Compound & Space group & System & Method & Volume [Å³/atom] & observed \\
\hline
rutile-type osmium dioxide & - & - & DFT (PBEsol) & 11 & volume 10.75 Å³/atom (diffraction) \\
cubic SnI$_{4}$ (tin(IV) iodide) & #215 & - & rev-vdW-DF2 & 45 & SnI4 (Pa-3): volume 46.07 Å³/atom (diffraction) \\
cubic FeBa$_{2}$SbO$_{6}$ & #225 & - & r²SCAN+U & 13 & - \\
tetragonal InSc$_{2}$N$_{3}$ & #139 & - & DFT (PBEsol) & 12 & - \\
wurtzite GaN & P63mc & - & PBE+rVV10L & 12 & volume 11.52 Å³/atom (diffraction) \\
CrWO6 & P21 & - & r²SCAN+rVV10 & 13 & - \\
hexagonal V$_{2}$CN & #187 & - & vdW-DF2 & 11 & - \\
cubic Ca$_{3}$SrS$_{4}$ & #221 & - & HSEsol & 24 & - \\
tetragonal Ga$_{4}$Sr & #139 & - & DFT (PBE) & 22 & volume 21.22 Å³/atom (120 K, diffraction) \\
monoclinic CuNb$_{2}$O$_{6}$ (copper niobate) & #14 & - & DFT (r2SCAN) & 11 & CuNb2O6 (Pbcn): volume 11.26 Å³/atom (diffraction) \\
tetragonal BiSnNi$_{4}$ & #139 & - & DFT (r2SCAN) & 16 & - \\
monoclinic LaAsOS$_{2}$ & #14 & - & DFT (PBE) & 23 & - \\
Mo & Im-3m & +1.6% biaxial strain in the (001) plane & PW91 & 16 & unstrained Mo (Im-3m): volume 15.59 Å³/atom (diffraction) \\
rhombohedral BiSb (bismuth antimonide) & #166 & - & DFT (r2SCAN) & 34 & - \\
orthorhombic Mo$_{5}$Ta$_{3}$B$_{7}$ & #25 & - & DFT (PBE) & 11 & - \\
orthorhombic NiRb$_{2}$P$_{2}$ & #63 & - & r²SCAN+rVV10 & 25 & - \\
rhombohedral Cd$_{2}$MgTeO$_{6}$ & #146 & - & HSEsol & 11 & - \\
δ-tungsten carbide & - & -1.2% uniaxial strain parallel to [0001] & MACE-MPA-0 (machine-learned potential) & 10 & unstrained WC (P-6m2): volume 10.32 Å³/atom (diffraction) \\
TiMoC2 & P63/mmc & no spin & DFT (r2SCAN) & 10 & - \\
orthorhombic TaIrTe$_{4}$ (tantalum iridium telluride) & #31 & - & optB86b-vdW & 26 & - \\
MgPdCuSi & F-43m & - & DFT (r2SCAN) & 14 & - \\
germanium-I & - & under 1 GPa & GFN1-xTB (tight binding) & 24 & Ge (Fd-3m) at ambient pressure: volume 22.63 Å³/atom (diffraction) \\
orthorhombic CoCsF$_{4}$ & #51 & - & r²SCAN+U & 16 & CoCsF4 (I-4c2): volume 16.57 Å³/atom (diffraction) \\
triclinic GaPb$_{2}$Br$_{6}$Cl & #1 & - & r²SCAN+rVV10 & 30 & - \\
monoclinic SiO$_{2}$ (silica) & #9 & - & PET-OMAD-S (machine-learned potential) & 15 & volume 14.74 Å³/atom (diffraction) \\
monoclinic Sb$_{2}$S$_{3}$ (antimony trisulfide) & #8 & - & HSE06+D3 & 25 & Sb2S3 (Pnma): volume 24.30 Å³/atom (diffraction) \\
CaPbF6 & Fm-3m & - & DFT (PBEsol) & 20 & - \\
normal spinel magnesium aluminate & - & - & DFT (r2SCAN) & 9 & volume 9.42 Å³/atom (diffraction) \\
tetragonal Sr$_{2}$Sb & #139 & - & DFT (PBEsol) & 36 & volume 36.29 Å³/atom (diffraction) \\
trigonal PbGe$_{2}$O$_{6}$ & #162 & - & DFT (PBEsol) & 11 & - \\
rocksalt calcium sulfide & - & - & DFT (r2SCAN) & 23 & volume 23.03 Å³/atom (diffraction) \\
cubic SnMg$_{3}$O & #221 & - & r²SCAN+rVV10 & 16 & - \\